DFT results

As measured, Sm4GaSbS9 (Aea2) has a volume of 22.52 Å³/atom (293 K, diffraction). HSE06+D3 predicts that Sm4GaSbS9 (Aea2) has a V/N of 21.7 Å³/atom.